First-principles data

nickel palladium oxide NiPdO3 (Imm2, orthorhombic) / r2SCAN+U / relative change in magnetic moment per unit volumetric strain, (dM/M)/(dV/V): 0.03 / bulk modulus B: 156 GPa
indium gallium arsenide In4GaAs5 (I-4, tetragonal), on the lattice of In4GaP5 / PET-MAD-S 1.6 (machine-learned potential) (remark: without LO-TO splitting) / highest phonon wavenumber at q = 0 (without LO–TO splitting): 279 cm⁻¹; vs experimental value: unstrained In0.8Ga0.2As (alloy, F-43m): highest zone-centre phonon 250 cm⁻¹ (far-infrared reflectivity)